DFT results

According to r2SCAN+rVV10, Y2Ir2Sn in Immm has a shear modulus of elasticity of 46 GPa and a Young modulus of 125 GPa.
According to HSE06, MgZr₂O₅ in C2/m, #12 has a calculated band gap Eg of 4.99 eV.
According to r2SCAN, FeNiPt₂ in P4/mmm, #123 has a mean atoms-in-molecules (AIM) charge on Fe of 0.80 e, a mean atoms-in-molecules (AIM) charge on Ni of 0.39 e and a mean atoms-in-molecules (AIM) charge on Pt of -0.60 e.
According to r2SCAN+rVV10, PuH₂Cl in R3̄m, #166 has a shear modulus of elasticity of 25.0 GPa, a Young modulus of 61.6 GPa, a Poisson's ratio ν of 0.23, a density of 7.61 g/cm3, a hydrostatic bulk modulus of 31.9 GPa and an elastic anisotropy (universal index) of 3.8.
At the r2SCAN level, quartz-type GaPO₄ (temperature: 600 K) shows an isochoric heat capacity per unit volume of 2.76 MJ/(m³ K).
At the rev-vdW-DF2 level, ordered Mg₀.₅Zn₁.₅Pd in P6/mmm, #191 shows a volume per atom of 16.2 Å³/atom.
According to HSEsol, ordered ThNBr₀.₅Cl₀.₅ in P4mm, #99 has a calculated band gap Eg of 3.62 eV.
At the r2SCAN level, NbPdCu in I4mm, #107 shows an absorption cross section per unit volume of a small sphere in water from 400 to 700 nm of 16 μm²/μm³ and an absorption cross section per unit volume of a small sphere in water from 700 to 1350 nm of 3.5 μm²/μm³.
According to r2SCAN, PdCuAu₂ in Fm3̄m, #225 has a CIE 1976 lightness of 82, an a* value of 1, a color parameter b* of 7 and a CIE 1976 a,b chroma of 8.
At the r2SCAN+U level, LiCu₂BP₂O₈(OH)₂ in P2₁2₁2₁, #19 shows an energy above the convex hull of 0.0 meV atom⁻¹ and a density of 3.33 g/cm3. Measurements on LiCu2BP2O8(OH)2 (monoclinic) find a density of 3.528 g/cm³ (single crystal, X-ray density).
At the r2SCAN with HSE06 band edges level, a N-on-O substitution (NO) in GaNbO₄ in C2/m, #12 (Wyck. 4i, x/a = 0.36, y/b = 0, z/c = 0.3) shows a zero-phonon line for electron capture in charge state 0 of 2.92 eV, a reorganization energy for electron capture by the q = 0 defect of 1.10 eV, an avg. phonon energy (e⁻ capture at q = 0) of 60 meV, a lower limit of the Huang-Rhys parameter for electron capture at q = 0 of 18.2, a classical nonradiative multiphonon (NMP) barrier for electron capture in charge state 0 of 0.75 eV and a luminescence band maximum for radiative capture of an electron by the defect with charge 0 of 1.82 eV.
At the r2SCAN+rVV10 level, Rb₄As₃ in Cmcm, #63 shows an energy above the convex hull of 3 meV atom⁻¹, an E_coh per atom of 2.34 eV per atom and a density of 3.74 g/cm3.
At the rVV10 level, hematite (Fe₂O₃) shows a polycrystalline shear modulus G of 68.2 GPa, a Young's modulus (isotropic average) of 180 GPa, an isotropic Poisson's ratio of 0.322, a single-crystal elastic constant C11 of 278 GPa, a single-crystal elastic constant C12 of 133 GPa and a single-crystal elastic constant C13 of 111 GPa. When it is measured, the shear modulus is 88.2 GPa (α-alumina structure, single crystal, 300 K, dislocation shear modulus from single-crystal stiffnesses, not isotropic average), the Young's modulus is 228 GPa (298 K), the Poisson's ratio is 0.28 (hematite) and the C11 is 355.9 GPa (single crystal, 298 K, ultrasonic).
At the r2SCAN level, Cu₂ZnAl in P4/mmm, #123 shows a mean atoms-in-molecules (AIM) charge on Cu of -0.84 e, a mean atoms-in-molecules (AIM) charge on Zn of 0.13 e and a mean atoms-in-molecules (AIM) charge on Al of 1.54 e.
At the BLYP level, AlB2-type TaB₂ shows a P-wave velocity of 6.44 km/s, a transverse sound speed cT of 3.67 km/s and a θD of 570 K. In experiments on it, the Debye temperature is 452 K (calorimetric, low temperature, acoustic modes only convention, low-temperature heat capacity).
According to r2SCAN+rVV10, In₃TeSe₃ in C2/m, #12 has a shear modulus of elasticity of 17 GPa and a Young modulus of 45 GPa.
According to HSE06+D3, SnF4 in C2/c (at 4 GPa) has a lowest zone-center optical phonon frequency (negative if imaginary) of 124.5 1/cm.
At the PBEsol level, IrNiCu₅ in Cm, #8 shows a heat of formation of 0.08 eV per atom.
At the SevenNet-0 (machine-learned potential) level, BaSrCo₃O₅ in Amm2, #38 (remark: doubtful: it relaxed to a cell whose proportions differ from the given one's by over 8%; without LO-TO splitting) shows a highest-frequency Γ mode without LO–TO splitting of 454 1/cm.
At the r2SCAN with HSE06 band edges level, B on C's site in Sc4C3 in I-43d (in the growth that favours it most) shows a formation energy (charge 0, Fermi level at VBM) of 1.55 eV and a formation energy (charge -1, Fermi level at VBM) of 1.55 eV.
According to r2SCAN+rVV10 shifted to the HSE06 gap, C18H11F in P21 has a calculated optical absorption onset relative to Eg of 0.05 eV, an α_direct at λ = 589 nm of 0.00 per μm and a limiting efficiency of a 0.5-micrometre-thick solar cell based on the direct absorption spectrum of 15.0 %.
According to r2SCAN, Pa₂ZnC₂ in I4/mmm, #139 has a density of 11.29 g/cm3, a signed distance to the hull of all other phases (positive above) of 76 meV atom⁻¹, an E_coh per atom of 6.28 eV per atom and a density of states at the Fermi level of 0.54 per eV per atom.
At the r2SCAN shifted to the HSE06 gap + SOC level, CsLiMgPo₂ in I4̄m2, #119 shows a refractive index n (λ → ∞) of 2.44, a high-frequency dielectric constant ε∞ of 5.94, an index of refraction at 589 nm of 2.73, a long-wavelength Δn of 0.013, a Δn(589 nm) of 0.042 and an energy at which direct absorption first reaches 1 per micrometre of 1.69 eV.
According to r2SCAN, Rb3NaRu2O8 in P-3m1 has an electron effective mass for density of states calculations of 7.4 mₑ, a NC (300 K) of 5e+20 cm⁻³, an energy of the next same-spin conduction band above the lowest conduction band of 0.01 eV, a mh of 16 mₑ, a hole DOS effective mass of 12 mₑ and a 300 K effective density of valence-band states NV of 1.1e+21 cm⁻³.
At the PBEsol level, NiAg₅ in Cmmm, #65 (remark: without LO-TO splitting) shows a highest-frequency Γ mode without LO–TO splitting of 194 1/cm.
At the r2SCAN level, Fe₆GaGe in P4/mmm, #123 shows a heat of formation of -0.05 eV per atom.
At the PET-OMat-S (machine-learned potential) level, Zn₆S₃Se₂Te in P31m, #157 shows a lowest zone-center optical phonon frequency (negative if imaginary) of 55.02 1/cm, a mean phonon thermal conductivity κph at a temperature of 300 K of 8.612 W/(m K), a phonon thermal conductivity perpendicular to the c-axis at 300 K of 8.820 W/(m K), a c-axis component of the lattice thermal conductivity tensor at 300 K of 8.194 W/(m K) and an average lattice thermal conductivity of the isotopically pure crystal at 300 K of 8.894 W/(m K).
At the r2SCAN level, Y₂(SO₄)₃ in R3̄c, #167 shows an energy above the convex hull of 0.0 meV atom⁻¹, an E_coh per atom of 5.33 eV per atom and a density of 2.66 g/cm3. When Y2(SO4)3 (phase not stated) is measured, the density is 2.61 g/cm³.
According to r2SCAN, TiTa₂Sb in P4₂/mmc, #131 has a density of 12.20 g/cm3, a mean distance to the closest neighbouring atom of 2.695 Å, a unit cell dimension a of 5.282 Å, a lattice parameter c of 5.186 Å and a mean bond length between the Ta site and its 14 nearest neighbours of 3.049 Å.
At the r2SCAN level, Ca₂CuAuP₂ in P6̄m2, #187 shows a real part of the dielectric function at 633 nm of 24 and an optical dielectric constant (imaginary part, 633 nm) of 13.
At the r2SCAN level, Co₅Ir in Amm2, #38 shows a volume per atom of 11.4 Å³/atom.
At the PET-OMAD-S (machine-learned potential) level, Ti₂TaGe₆ in C222, #21 (remark: without LO-TO splitting) shows a highest-frequency Γ mode without LO–TO splitting of 284 1/cm.